Computed values

type-II clathrate Na3Si17; HSE06; a 14.701 angstrom [measured: a = 14.712 Å (clathrate-II, 300 K, synchrotron powder XRD)]
YCuSnS3 in P21/m, biaxially strained by +3% in the (001) plane; PBEsol; volume 21.4 Å³/atom
Ba8RhPd5 in I-4; r²SCAN; volume 33.1 Å³/atom
MnCoGa in P-3m1; r²SCAN; max. atomic moment 3.54 μB; J_s 0.00 T; spin polarization ratio at the Fermi energy (absolute value) 0.00 %; energetic preference for ferromagnetism over the lowest-lying alternative ordering -25 meV per magnetic atom
K2Mg2TeO6 in C2/m; r²SCAN; mean Bader charge on potassium atoms 0.85 e; mean Bader charge on magnesium atoms 1.75 e; mean Bader charge on tellurium atoms 3.35 e; mean Bader charge on oxygen atoms -1.43 e
Zr6RuCd2 in P-62m; PBEsol; N(E) within ~0.2 eV of E_F 1.115 states/eV per atom; VRH shear modulus G 33.15 GPa; Hill Young's modulus E_H 89.81 GPa; elastic tensor component C11 151.7 GPa; elastic tensor component C12 88.45 GPa; elastic tensor component C13 80.01 GPa
MgRh3Al2 in P4/mmm; r²SCAN; density of states at the Fermi energy 0.20 per eV per atom
CsOs2As2 in I4/mmm, face: (0 0 1); r²SCAN; average surface energy of the equilibrium crystal shape 0.61 J m-2; Wulff area fraction of the main facet family 54 %; Wulff shape flatness 2.79; degree of elongation of the equilibrium particle shape 1; equilibrium crystal shape (ECS) sphericity Ψ 0.78; formation energy E_f of 5 nm NPs -0.067 eV per atom
Y2C electride, biaxially strained by -1.6% in the (0001) plane; r²SCAN; volume 22.6 Å³/atom [measured: unstrained Y2C (R-3m): volume = 22.71 Å³/atom (diffraction)]
MnGa4 in Im-3m, double counting: fixed, bands: r2scan, kelvin: 600; r²SCAN+DMFT at 600 K with a fixed double counting; magnetic-ion share of the DMFT DOS at the gap edge where that share is smaller (0 if gapless or if a wide band sets the gap) 0.00 %
Li3MgAu2 in C2/m, (10-1) slab; r²SCAN; surface formation energy 0.70 J m-2
YOF in R-3m, N migration by the interstitial mechanism, rhombohedral, charge -3; HSE06 (remark: In r2SCAN a form with the displaced host atom further from the guest, or the host further rearranged, lies up to 0.5 eV below the lowest compact form; In r2SCAN the search met a form with two or more host atoms on other elements' sites, 1.3 eV under the path's top); barrier to migration along the (0 0 1) plane 2.34 eV
SrLaPdAg in Amm2; r²SCAN; ε_1 at 633 nm -2.6; imaginary dielectric function ε_2(633 nm) 13
FeNiPt2 in P4/mmm, double counting: fixed, kelvin: 600; r²SCAN+DMFT at 600 K with a fixed double counting; magnetic-ion share of the DMFT DOS at the gap edge where that share is smaller (0 if gapless or if a wide band sets the gap) 0.00 %
As2O3 in R3m; HSE06+D3; volume 18.5 Å³/atom [measured: As2O3 (P21/c): volume = 15.30 Å³/atom (diffraction)]
PdxPt1−xSi (x = 0.75) in Pnma, random solid solution; r²SCAN; enthalpy of mixing -7.1 meV per atom; enthalpic interaction parameter -0.076 eV per shared site; D_calc 8.76 g/cm^3; (V − V_Vegard)/V_Vegard 0.0 %
LuCrO4 in I4122; r²SCAN+U; ratio of bulk to shear moduli (K/G) 2.69; longitudinal wave velocity 5.90 km/s; speed of sound (transverse waves) 2.94 km/s; v_m 3.30 km/s; Debye temperature 422 K; κ_L,min 1.2 W/mK
CoNi2Cu2 in R-3m; PBEsol+DMFT at 600 K with a fixed double counting, paramagnetic; energy gap from paramagnetic DMFT 0.0 eV; DMFT quasiparticle mass enhancement m*/m_b 2.17; DMFT electronic specific heat coefficient per formula unit 48.3 mJ/(mol K²); largest unscreened (instantaneous) local moment along one axis within DMFT 1.67 μB; max. long-lived local moment m_z (DMFT, PM phase) 0.99 μB
Ti on amorphous SiO2; r²SCAN with HSE06 band edges (remark: a learned potential made the glass; doubtful); p-type SBH 5.496 eV
ordered BeSiP1.5Sb0.5 in C2; PBEsol; calculated band gap 0.62 eV
MgZr2Ti in P4/mmm, (101) slab, terminated by half a layer of Ti, with Zr beneath; r²SCAN; change in distance of the outermost Ti atoms from the slab midplane on relaxation -0.20 angstrom
LiYAuAl in F-43m; r²SCAN; energy above the convex hull 0.0 meV per atom; energy of cohesion 3.85 eV per atom; D_calc 7.18 g/cm^3; heat of formation with spin-orbit effects included -0.692 eV per atom
Ti3Nb2Mn5 in P-3m1; r²SCAN; magnetic moment 0.60 μB/atom
FeGeF4 in C2/c; r²SCAN+U+rVV10; hole DOS effective mass 16 m₀; effective DOS N_v (T = 300 K) 1.6e+21 cm⁻³; ΔE to next VB (same spin) 0.10 eV